First-principles data

When NdNiSn (Pnma) is calculated with r2SCAN+DMFT at 600 K with a fixed double counting (remark: 4f levels left out), the DMFT magnetic-ion character of the band-edge states (lesser of the two edge values, 0 if there is no gap or a broad band defines it) is 0.00 % and the electronic heat capacity coefficient by DMFT is 7.92 mJ/(mol K²). When MgCoZn (P4_122) (double counting: fixed, bands: r2scan, kelvin: 600) is calculated with r2SCAN+DMFT at 600 K with a fixed double counting, the DMFT magnetic-ion character of the band-edge states (lesser of the two edge values, 0 if there is no gap or a broad band defines it) is 0.00 % and the electronic heat capacity coefficient by DMFT is 8.1 mJ/(mol K²). We ran r2SCAN+DMFT at 600 K with a fixed double counting on V11Mn8Al5 (C2/m) (double counting: fixed, bands: r2scan, kelvin: 600) and found that its DMFT magnetic-ion character of the band-edge states (lesser of the two edge values, 0 if there is no gap or a broad band defines it) is 0.00 % and its electronic heat capacity coefficient by DMFT is 86 mJ/(mol K²). When γ-TiAl (P4/mmm) is calculated with PBEsol+DMFT at 600 K with a fixed double counting, the DMFT magnetic-ion character of the band-edge states (lesser of the two edge values, 0 if there is no gap or a broad band defines it) is 0.00 % and the electronic heat capacity coefficient by DMFT is 5.98 mJ/(mol K²). When HfMn2Be3 (P6/mmm) (double counting: fixed, bands: r2scan, kelvin: 600) is calculated with r2SCAN+DMFT at 600 K with a fixed double counting, the DMFT magnetic-ion character of the band-edge states (lesser of the two edge values, 0 if there is no gap or a broad band defines it) is 0.00 % and the electronic heat capacity coefficient by DMFT is 31.8 mJ/(mol K²). We ran PBEsol+DMFT at 600 K with a fixed double counting on Cr4Co11H15 (I4/m) (double counting: fixed, bands: pbesol, kelvin: 600) and found that its DMFT magnetic-ion character of the band-edge states (lesser of the two edge values, 0 if there is no gap or a broad band defines it) is 0.00 % and its electronic heat capacity coefficient by DMFT is 144 mJ/(mol K²). When HfTi5C6 (C2/m) is calculated with r2SCAN+DMFT at 600 K with a fixed double counting, the DMFT magnetic-ion character of the band-edge states (lesser of the two edge values, 0 if there is no gap or a broad band defines it) is 0.00 % and the electronic heat capacity coefficient by DMFT is 4 mJ/(mol K²). We ran r2SCAN+DMFT at 600 K with a fixed double counting on CaCo2Ge2 (I4/mmm) and found that its DMFT magnetic-ion character of the band-edge states (lesser of the two edge values, 0 if there is no gap or a broad band defines it) is 0.00 % and its electronic heat capacity coefficient by DMFT is 5.35 mJ/(mol K²). We ran r2SCAN+DMFT at 600 K with a fixed double counting on Co2ZrAl (Fm-3m) and found that its DMFT magnetic-ion character of the band-edge states (lesser of the two edge values, 0 if there is no gap or a broad band defines it) is 0.00 % and its electronic heat capacity coefficient by DMFT is 21.2 mJ/(mol K²). When Ti2NbC3 (Pnma) is calculated with r2SCAN+DMFT at 600 K with a fixed double counting, the DMFT magnetic-ion character of the band-edge states (lesser of the two edge values, 0 if there is no gap or a broad band defines it) is 0.00 % and the electronic heat capacity coefficient by DMFT is 3.6 mJ/(mol K²). We ran PBEsol+DMFT at 600 K with a fixed double counting on KNi2S2 (I4/mmm) and found that its DMFT magnetic-ion character of the band-edge states (lesser of the two edge values, 0 if there is no gap or a broad band defines it) is 0.00 % and its electronic heat capacity coefficient by DMFT is 25.25 mJ/(mol K²). Measurements on KNi2S2 (I4/mmm) find a Sommerfeld coefficient of 68 mJ/(mol K²) (from 1.8 to 20 K, from the heat capacity, on a polycrystal). When Ni5Ir (C2/m) is calculated with PBEsol+DMFT at 600 K with a fixed double counting, the DMFT magnetic-ion character of the band-edge states (lesser of the two edge values, 0 if there is no gap or a broad band defines it) is 0.00 % and the electronic heat capacity coefficient by DMFT is 42.6 mJ/(mol K²). When Ti6SiC4 (Cmcm) is calculated with r2SCAN+DMFT at 600 K with a fixed double counting, the DMFT magnetic-ion character of the band-edge states (lesser of the two edge values, 0 if there is no gap or a broad band defines it) is 0.00 % and the electronic heat capacity coefficient by DMFT is 8.5 mJ/(mol K²). When Co3NiAlSi3 (Pm) is calculated with r2SCAN+DMFT at 600 K with a fixed double counting, the DMFT magnetic-ion character of the band-edge states (lesser of the two edge values, 0 if there is no gap or a broad band defines it) is 0.00 % and the electronic heat capacity coefficient by DMFT is 19.2 mJ/(mol K²). When NbNiAs (Pnma) is calculated with r2SCAN+DMFT at 600 K with a fixed double counting, the DMFT magnetic-ion character of the band-edge states (lesser of the two edge values, 0 if there is no gap or a broad band defines it) is 0.00 % and the electronic heat capacity coefficient by DMFT is 0.936 mJ/(mol K²). When Ti2AlSi3 (Amm2) is calculated with r2SCAN+DMFT at 600 K with a fixed double counting, the DMFT magnetic-ion character of the band-edge states (lesser of the two edge values, 0 if there is no gap or a broad band defines it) is 0.00 % and the electronic heat capacity coefficient by DMFT is 5.10 mJ/(mol K²).